Simulation summary

We ran r²SCAN on Li₂CdGeSe₂Te₂ in #42 (+2% biaxial strain in the (010) plane) and found that its lowest optical phonon at the zone centre (negative if imaginary) is 43.14 cm⁻¹. We ran r2SCAN-L on TiNbSi₄C₆ in #25 and found that its density of states within about 0.4 eV of the Fermi level is 0.212 states/eV per atom. When Mg₁₀Sb₂Te₇ in #166 is calculated with r2SCAN+rVV10, the density is 4.62 g/cm³, the energy above competing phases is 45 meV/atom and the cohesive energy is 3.02 eV/atom. When double perovskite Sr₂NdSbO₆ is calculated with r²SCAN, the bulk over shear modulus is 2.03, the longitudinal sound speed is 6.12 km/s, the transverse sound speed is 3.34 km/s, the mean sound speed is 3.72 km/s, the Debye temperature is 452 K and the minimum lattice thermal conductivity is 1.2 W/(m K). When LiLaNpO5 in C2/c is calculated with r2SCAN shifted to the HSE06 gap, the onset of direct absorption at 1 per μm is 4.25 eV, the computed onset above band gap is 0.45 eV, the onset of direct absorption at 10 per μm is 5.08 eV, the direct absorption at 589 nm is 0.00 per μm and the efficiency of an ideal solar cell 0.5 μm thick by direct absorption is 0.0 %. We ran r²SCAN on Ag3In3SnS8 in R-3m and found that its elastic constant (C11) is 122 GPa, its elastic constant (C12) is 48.1 GPa, its elastic constant (C13) is 42.0 GPa, its elastic constant (C33) is 90.0 GPa, its elastic constant (C44) is 11.1 GPa and its elastic constant (C14) is -2.2 GPa. We ran r2SCAN shifted to the HSE06 gap on CaNpO₂Br in #11 and found that its computed onset above band gap is 0.74 eV, its onset of direct absorption at 10 per μm is 2.51 eV, its direct absorption at 589 nm is 0.30 per μm and its efficiency of an ideal solar cell 0.5 μm thick by direct absorption is 14.9 %. When Y₂ScAl in #44 is calculated with r²SCAN, the plasma frequency is 2.87 eV, the rms Fermi velocity is 2.97 ×10⁵ m/s, the resistivity times mean free path is 18.7 ×10⁻¹⁶ Ω m², the lowest plasma frequency is 2.34 eV, the highest plasma frequency is 3.23 eV and the resistivity times mean free path along best axis is 15.7 ×10⁻¹⁶ Ω m². When Sr₂MgPtO₆ in #148 is calculated with HSE, the sizes of the largest moments within atomic spheres (Pt) is 0.66 μB and the sizes of the largest moments within atomic spheres (O) is 0.17 μB. We ran r²SCAN on V₃MnRu₄ in #166 and found that its largest spin moment within a sphere is 3.76 μB. We ran r2SCAN+U on Mo₂O₂(PO₄)(P₂O₇) in #2 and found that its electron density of states mass is 9.8 m_e, its effective density of conduction states at 300 K is 7.7e+20 per cm³, its distance to the next conduction band of its spin is 0.02 eV, its distance to the conduction bottom of the other spin is 0.02 eV, its hole mass is 4.2 m_e and its hole density of states mass is 4.9 m_e. When a Co atom occupying a Sm lattice site in CsSmSiS₄ in #19 is calculated with r2SCAN+rVV10 with HSE06 band edges, the zero phonon line (electron capture at charge 0) is 2.25 eV, the relaxation energy (electron capture at charge 0) is 0.68 eV, the mean phonon energy (electron capture at charge 0) is 36 meV, the lower bound on the Huang Rhys factor (electron capture at charge 0) is 18.8, the classical barrier to nonradiative capture (electron capture at charge 0) is 0.91 eV and the emission peak if radiative (electron capture at charge 0) is 1.57 eV. When the (1 0 1) facet of CaLaCo₄As₄ in #123 (3.7 Å film) is calculated with PBEsol+DMFT, the largest lasting moment of a d shell in the paramagnet is 0.682 μB, the largest instantaneous moment of a d shell is 1.515 μB and the mass enhancement of the quasiparticles is 1.950. We ran r²SCAN on Cr₂MnRuN in #38 and found that its net magnetic moment is 0.00 μB per atom. We ran r²SCAN on YMgTl in #189 and found that its interband ε2 (3 eV) is 14 and its interband ε2 (5 eV) is 7.2. We ran HSE06 + SOC on holes in C6H4Ag2N4 in P21/c and found that its Seebeck coefficient at 900 K (doping 1e+18 per cm³) is 797 μV/K, its Seebeck coefficient at 900 K (doping 1e+19 per cm³) is 599 μV/K, its Seebeck coefficient at 900 K (doping 1e+20 per cm³) is 402 μV/K and its Seebeck coefficient at 900 K (doping 1e+21 per cm³) is 213 μV/K. When mobile holes (h⁺) in BaAl₂(P₂O₇)₂ in #2 is calculated with r2SCAN + SOC, the Seebeck coefficient at 300 K (doping 1e+18 per cm³) is 725 μV/K, the Seebeck coefficient at 300 K (doping 1e+19 per cm³) is 527 μV/K, the Seebeck coefficient at 300 K (doping 1e+20 per cm³) is 329 μV/K and the Seebeck coefficient at 300 K (doping 1e+21 per cm³) is 138 μV/K. We ran r²SCAN on 193Ir Mössbauer spectroscopy of LaIrPtAl₂ in #129 and found that its isomer shift against Ir metal (Ir) is 0.52 mm/s. We ran r2SCAN+rVV10 on Hg₃SnTe₂F₆ in #12 and found that its field gradient Vzz (Sn) is 4.21 ×10²¹ V/m², its field gradient's asymmetry (Sn) is 0.04, its field gradient Vzz (Te) is -18.0 ×10²¹ V/m² and its field gradient's asymmetry (Te) is 0.69. When a neutral vacancy on the La sublattice in La₅Ru₂ in #15 (site 8f at 0.21 0.07 0.33, La-rich) is calculated with r²SCAN, the formation energy is 1.86 eV. When mobile holes (h⁺) in BeSnAsP in #24 is calculated with r2SCAN + SOC (remark: The undoped crystal's own electrons and holes change the coefficient by 10 μV/K or more up to 10¹⁸ per cm³ at 900 K, and the second set's often at heavier doping and lower temperature too. Those values hang on the gap, and on giving electrons and holes the same relaxation time. r2SCAN usually makes a gap too narrow. HSE06 gives these bands a gap of 1.33 eV), the Seebeck coefficient at 600 K (doping 1e+18 per cm³) is 521 μV/K, the Seebeck coefficient at 600 K (doping 1e+19 per cm³) is 332 μV/K, the Seebeck coefficient at 600 K (doping 1e+20 per cm³) is 178 μV/K and the Seebeck coefficient at 600 K (doping 1e+21 per cm³) is 73 μV/K. We ran r²SCAN on Lu₂Ni₂Al in #71 and found that its formation energy is -0.58 eV per atom. We ran HSE on the (0 0 1) facet of Zr₂Ni₂InSb in #122 (top layer Zr₂InSb, then 2 Ni, from the bulk band edges) and found that its surface ionization energy is 4.48 eV. When ScOsGe in #189 (gap: HSE06, wavelength: 365, period: 100, width: 30, height: 200) is calculated with r2SCAN, with independent particles, the film's refractive index n at 365 nm is 3.67 and the film's extinction coefficient k at 365 nm is 3.01. We ran r2SCAN+rVV10 on CsLaZnTe3 in Cmcm and found that its volume is 38.3 Å³ per atom. Experiment gives it a volume of 37.97 Å³/atom (153 K, diffraction). We ran r2SCAN+rVV10 on Rb₃K₂NaI₆ in #12 and found that its volume is 43.9 Å³ per atom. We ran GGA-PBEsol on Cu₂InAlOSe₃ in #1 and found that its formation energy is -0.67 eV per atom. We ran DD-RSH-CAM on the H interstitial in BaAu₂O₄ in #88 and found that its transition level above valence band (+1/-1) is 2.77 eV and its transition level below conduction band (+1/-1) is 1.30 eV. When Ce₂Pt₈P in #38 is calculated with r²SCAN, the resistivity times mean free path along worst axis is 28.6 ×10⁻¹⁶ Ω m² and the spin polarisation of current is -25 %. When the interface between nickel(111) and matlockite-structured bismuth oxychloride (001) is calculated with r2SCAN+rVV10 with HSE06 band edges, the electron barrier is -0.0720 eV. We ran HSE on Sr2YCu2MnO7 in Ima2 and found that its sizes of the largest moments within atomic spheres (Mn) is 3.21 μB and its sizes of the largest moments within atomic spheres (Cu) is 0.68 μB. We ran r²SCAN on the (1 1 0) facet of BaCuGa in #109 and found that its work function is 2.59 eV.